First-principles data

niobium monophosphide [I4$_{1}$md] (temp. 300 K) was studied in DFT-r2SCAN (remark: metallic, and in good metals electrons carry most of the heat; the lattice part leaves out scattering by electrons, so may be too high), where its lattice contribution to the thermal conductivity equals 51 W/mK, its isotopically pure lattice thermal conductivity equals 51 W/mK, its κ$_{ph}$ with boundary scattering for 100 nm grains equals 23 W/mK, its lattice thermal diffusivity equals 23 mm²/s, its C$_{V}$ equals 2.23 MJ/(m³ K) and its heat-capacity-weighted anharmonic linewidth-to-frequency ratio in percent equals 0.23.
Within DFT-r2SCAN, Y$_{4}$MgO$_{6}$ [Cmcm] is found to have a volume of 13.5 Å³/atom.
SnI2 [C2/m] was studied in r2SCAN+rVV10, where its Sn 5s orbital occupancy per atom equals 2.0, its centroid of the occupied Sn 5s PDOS (E$_{VBM}$ = 0) equals -5.71 eV, its Sn 5p orbital occupancy per atom equals 1.7, its I 5p orbital occupancy per atom equals 5.2 and its centroid of the occupied I 5p PDOS (E$_{VBM}$ = 0) equals -2.22 eV.
stannite Cu2CdSnSe4 [I-42m] was studied in DFT-r2SCAN (remark: without LO-TO splitting), where its ω$_{max}$(Γ) equals 228 cm⁻¹.
Within DFT-r2SCAN, the (11-20) surface of PdBi [P63/mmc] is found to have an electron work function of 4.38 eV.
Within r2SCAN+rVV10, NpCmPo$_{6}$ [Amm2] (remark: One compound that might be among its lowest competing phases, NpPo5 (structure by analogy, space group Pna2_1, with 24 atoms in its primitive cell), went uncalculated, so the energy above the hull may be too low) is found to have a convex hull distance ΔE$_{hull}$ of 0.0 meV/atom.
Within DFT-r2SCAN, Nb$_{4}$AuC$_{2}$Sb [P$\bar{6}$m2] is found to have a plasma frequency ω$_{p}$ of 2.95 eV, a v$_{F}$,rms of 3.73 ×10⁵ m/s, an interconnect figure of merit ρλ of 24.5 ×10⁻¹⁶ Ω m², a lowest plasma frequency ω$_{p}$ of 2.09 eV, a ħω_p (max) of 3.30 eV and a ρ$_{0λ}$ along the best axis of 20.0 ×10⁻¹⁶ Ω m².
Within DFT-r2SCAN, Y8Ni2Pd [C2/m] is found to have a Weiss temperature θ$_{W}$ of 59 K.
C$_{9}$H$_{15}$N$_{3}$O [P$\bar{1}$] was studied in r2SCAN+rVV10, where its C 2p orbital occupancy per atom equals 2.8, its centroid of the occupied C 2p PDOS (E$_{VBM}$ = 0) equals -5.30 eV, its H 1s orbital occupancy per atom equals 0.7, its centroid of the occupied H 1s PDOS (E$_{VBM}$ = 0) equals -5.48 eV, its O 2p orbital occupancy per atom equals 4.7 and its centroid of the occupied O 2p PDOS (E$_{VBM}$ = 0) equals -2.89 eV.
germanium(IV) sulfide [Ibam] was studied in r2SCAN+rVV10, where its stiffness coefficient c$_{11}$ equals 13.1 GPa, its stiffness coefficient c$_{12}$ equals 10.6 GPa, its stiffness coefficient c$_{13}$ equals -0.5 GPa, its stiffness coefficient c$_{22}$ equals 14.4 GPa, its stiffness coefficient c$_{23}$ equals 5.6 GPa and its stiffness coefficient c$_{33}$ equals 140 GPa.
orthorhombic zinc tin nitride [Pna2$_{1}$] was studied in r2SCANh, where its theoretical E$_{g}$^dir equals 1.23 eV, its theoretical SOC-corrected band gap equals 1.23 eV, its crystal density equals 6.59 g/cm3 and its E$_{hull}$ (compound itself excluded from the hull) equals -65 meV/atom.
Within r2SCAN+rVV10, the (103) surface of Th3C2O [Immm] is found to have a surface formation energy of 1.33 J/m².
Y3AlC [Pm-3m] was studied in DFT-r2SCAN, where its first-neighbor distance r(Y–C) equals 2.44 angstrom and its first-neighbor distance r(Y–Al) equals 3.46 angstrom.
Within DFT-r2SCAN, Pd$_{3}$AgAu$_{12}$ [P4/mmm] is found to have a 450 nm reflectance of 55 %, a 550 nm reflectance of 55 %, a 633 nm reflectance of 60 % and a 650 nm reflectance of 62 %.
Within r2SCAN+rVV10, C$_{14}$H$_{10}$O$_{2}$ [P$\bar{1}$] is found to have an energy separation ΔE to the next valence band of 0.12 eV.
Within DFT-HSE06, FeGaO$_{4}$ [I4$_{1}$md] (biaxial ε$_{∥}$ = -0.8%, (001) plane) is found to have a magnetization M of 0.00 Bohr magnetons per atom.
Within r2SCAN with HSE06 band edges, Ir vacancy in IrPS [P213] (remark: further charges may be stable) is found to have a zero-phonon line energy E$_{ZPL}$ for capture of a hole by the defect with charge -1 of 1.45 eV, a structural relaxation energy after a defect of charge -1 captures a hole of 0.16 eV, a ⟨ħω⟩ (h⁺ capture, initial q = -1) of 35 meV, a lower bound on the HR factor for hole capture at charge -1 of 4.5, a classical hole capture barrier (q = -1) of 2.68 eV and an E$_{em}$ (radiative h⁺ capture, initial charge -1) of 1.29 eV.
Mo3Rh3Pt2 [Pmmm] was studied in DFT-r2SCAN, where its mean atoms-in-molecules (AIM) charge on Mo equals 0.86 e, its mean atoms-in-molecules (AIM) charge on Rh equals -0.31 e and its mean atoms-in-molecules (AIM) charge on Pt equals -0.83 e.
AuZn$_{3}$ [P6$_{3}$/mmc] was studied in DFT-r2SCAN, where its resistivity–mean free path product along the worst axis equals 20.1 ×10⁻¹⁶ Ω m².
Within r2SCAN+rVV10, fcc Pt(100)/α-Zn$_{2}$SiO$_{4}$(21$\bar{3}$1) is found to have a shortest nearest-neighbor distance across the interface of 2.03 angstrom and an interface dipole potential of 0.456 eV.
Cs3NaU2Se6 [C2/m] was studied in r2SCAN+rVV10, where its average Bader volume of Cs equals 37.6 Å³, its average Bader volume of Na equals 10.1 Å³, its average Bader volume of U equals 21.2 Å³ and its average Bader volume of Se equals 38.4 Å³.
Within r2SCAN+rVV10 and r2SCAN, GeSbP [Pm] is found to have a max. thickness-shear k² of 2.6 %, a maximum e$_{31}$,f of 0.32 C/m2 and a highest figure of merit for piezoelectric energy harvesting of 0.52 GPa.
Within DFT-r2SCAN, CaMg$_{3}$Sn$_{2}$ [C2/m] is found to have a Sn 5s orbital occupancy per atom of 1.7, a centroid of the occupied Sn 5s PDOS (E$_{F}$ = 0) of -7.58 eV, a Sn 5p orbital occupancy per atom of 4.2 and a centroid of the occupied Sn 5p PDOS (E$_{F}$ = 0) of -2.41 eV.
ZrW$_{7}$ [Im$\bar{3}$m] was studied in PBEsol+DMFT at 600 K with a fixed double counting, paramagnetic, where its DMFT gap in the paramagnetic phase equals 0.0 eV, its DMFT mass enhancement equals 1.06, its Sommerfeld parameter γ per f.u. in dynamical mean-field theory (DMFT) equals 7.9 mJ/(mol K²), its instantaneous local moment from dynamical mean-field theory equals 1.711 μB and its DMFT local moment m$_{loc}$ on long timescales equals 0.05 μB.
NdCo2As2 [I4/mmm, tetragonal] was studied in DFT-r2SCAN, where its ε″ (interband, 0.5 eV) equals 26, its ε″ (interband, 0.75 eV) equals 30, its ε″ (interband, 1 eV) equals 25, its ε″ (interband, 1.25 eV) equals 21, its ε″ (interband, 1.5 eV) equals 19 and its ε″ (interband, 2 eV) equals 15.
Within r2SCAN with HSE06 band edges, Zn on Ga2AsSb(110) (remark: this method failed a lab check: a barrier's change between two contacts on one III–V crystal; this method failed a lab check: a barrier's change between two nitrides or other such compounds on Si or Ge) is found to have an n-type Schottky barrier height of 0.128 eV and a p-type Schottky barrier height of 0.283 eV.
T′-neodymium copper oxide [I4/mmm] was studied in BEEF-vdW, where its volume equals 14.1 Å³/atom. As measured, it has a volume of 13.45 Å³/atom (20 K, diffraction).
Within DFT-r2SCAN, LiNdP4O12 [C2/c] is found to have a B/G of 1.63, a longitudinal acoustic velocity of 5.62 km/s, a transverse speed of sound of 3.27 km/s, a Debye-averaged speed of sound of 3.62 km/s, a θ$_{D}$ of 462 K and a minimum lattice thermal conductivity of 1.2 W/mK.
Conduction-band electrons in LiInSiO$_{4}$ olivine was studied in HSE06+SOC, where its Seebeck coefficient at 300 K and a carrier concentration of 1e+18 cm⁻³ equals -380 μV/K, its Seebeck coefficient at 300 K and a carrier concentration of 1e+19 cm⁻³ equals -192 μV/K and its Seebeck coefficient at 300 K and a carrier concentration of 1e+20 cm⁻³ equals -58 μV/K.
Within DFT-r2SCAN, Ag5Au6Ge [Immm] is found to have an average interband contribution to Im(ε) in the 800–2500 nm range of 54.
Within r2SCAN+rVV10 with HSE06 band edges, a HfSSe/WSTe van der Waals heterostructure (remark: unreliable, as it has next to no gap; this method failed a lab check: barrier for holes) is found to have an E$_{v}$(WSTe) - E$_{v}$(HfSSe) of 1.250 eV.
Zr5Ir2 [C2/c] was studied in DFT-r2SCAN, where its Fermi-level density of states g(E$_{F}$) in the presence of SOC equals 0.67 per eV per atom and its E$_{coh}$ (SOC) equals 6.39 eV per atom.